MnAgAu4Al2 in R-3m by DFT-r2SCAN => D(E_F) with spin-orbit interaction 0.31 per eV per atom
Hf2ZrPd4Sb4 in I-42m by DFT-r2SCAN => stiffness coefficient c11 162 GPa, stiffness coefficient c12 91.4 GPa, stiffness coefficient c13 88.9 GPa, stiffness coefficient c33 162 GPa, stiffness coefficient c44 53.1 GPa, stiffness coefficient c66 58.5 GPa
InTe (indium(II) telluride) in P63/mmc by optPBE-vdW => average volume per atom 32.2 A^3/atom; vs experiment: InTe (Fm-3m): volume 29.22 Å³/atom (diffraction)
Mn3Ni12Si in P4/mmm by DFT-r2SCAN => stiffness coefficient c11 277 GPa, stiffness coefficient c12 154 GPa, stiffness coefficient c13 161 GPa, stiffness coefficient c33 271 GPa, stiffness coefficient c44 145 GPa, stiffness coefficient c66 143 GPa
YPtZn3 in P21/m by DFT-r2SCAN => interband contribution to ε_2 at 3 eV 10, interband contribution to ε_2 at 5 eV 7.0
Sr2(SeO4)F2 in C2/c, CB electrons by r²SCAN with spin–orbit coupling => thermopower S with 1e+18 carriers/cm³ at 900 K -584 uV/K, thermopower S with 1e+19 carriers/cm³ at 900 K -386 uV/K, thermopower S with 1e+20 carriers/cm³ at 900 K -198 uV/K, thermopower S with 1e+21 carriers/cm³ at 900 K -56 uV/K
LaPt2Zn5 in Immm by DFT-r2SCAN => unscreened Drude plasma energy 5.13 eV, lowest principal unscreened plasma frequency 4.18 eV, energy of the lowest plasmon mode 11.75 eV, −ε′/ε″ (633 nm) 0.94, fraction of incident sunlight absorbed by an opaque specimen 29 %, luminous transmittance T_lum for a 10 nm thin film 28 %
AgSnSeF in P4/nmm by DFT-r2SCAN => dE_g/dP 18.3 meV/GPa, calculated ∂E_g/∂(ln V) -1.17 eV, calculated rate of change of the minimum vertical gap with the natural logarithm of volume 1.08 eV, bulk modulus 63.7 GPa